SnS2 [Fd-3m], +1.2% shear strain between [001] and [110] | DD-r2SCANH | theoretical electronic band gap: 2.4 eV [measured: SnS2 (P-3m1): band gap = 2.21 eV (single crystal, grown by chemical vapor transport)]
Ta2V4O9 [P-3c1] | r2SCANh | theoretical electronic band gap: 1.9 eV
HfZrO4 [P21/c] | HSE06 | theoretical electronic band gap: 5.4 eV
MnNbO3F [P21/m] | HSE06 | theoretical electronic band gap: 3.7 eV
FeCoIrPt [P4/mmm] | r2SCAN | theoretical electronic band gap: 0.0 eV
Nb3Rh [Pm-3n] | HSE06 | theoretical electronic band gap: 0.0 eV [measured: band gap = 0 eV (a metal, no gap)]
SrPbTe2 [P4/mmm] | HSE06 | theoretical electronic band gap: 1.5 eV
KI [Fm-3m], on the r2SCAN+rVV10 structure | DD-r2SCANH with spin-orbit coupling | theoretical electronic band gap: 6.3 eV [measured: band gap = 6.0 eV (rocksalt)]
In2HfO5 [Pnma] | HSE06 | theoretical electronic band gap: 3.1 eV
ScInGa2N4 [Cm], lattice parameters set to ScInAl2N4 values | PBE0 | theoretical electronic band gap: 3.5 eV
Ti3NbB4 [Pm] | r2SCAN | theoretical electronic band gap: 0.0 eV
Ba5RhBr5 [C2/m] | HSE06 | theoretical electronic band gap: 0.5 eV
KAlSi3O8 [P-1] | r2SCAN | theoretical electronic band gap: 5.7 eV
PdPbI6 [R-3m], biaxial ε∥ = +1.5%, (0001) plane | PBEsol | theoretical electronic band gap: 0.0 eV
Na3ScMo2O6 [C2/m] | r2SCAN+U | theoretical electronic band gap: 3.8 eV
MgCo4O8 [R3m] | HSE06 | theoretical electronic band gap: 1.9 eV
ScNbIr2Bi2 [Pmn21] | HSE06 | theoretical electronic band gap: 0.8 eV
MnFe6Ge6 [P6/mmm] | SOGGA | theoretical electronic band gap: 0.0 eV
YLi5F8 [I-4m2] | HSE06 (remark: doubtful: two programs disagree under PBEsol) | theoretical electronic band gap: 10.1 eV
Na4Ba2Pb2Te3 [R-3m] | HSE06 with spin-orbit coupling | theoretical electronic band gap: 0.3 eV
Pb0.143Zn0.857Se [F-43m], random alloy | HSE06 (remark: The cell didn't keep the structure that is given, since its atoms moved up to 1.3 Å from their sites, so its values are those of a distorted form) | theoretical electronic band gap: 1.9 eV
half-Heusler TiPdGe | v2-sregTM | theoretical electronic band gap: 0.6 eV
Y8Te3Se3S [R-3m] | HSE06 | theoretical electronic band gap: 0.0 eV
Ti5MoFe6 [Immm], uniaxial [100] strain of +1.2% | PBEsol+DMFT | theoretical electronic band gap: 0.0 eV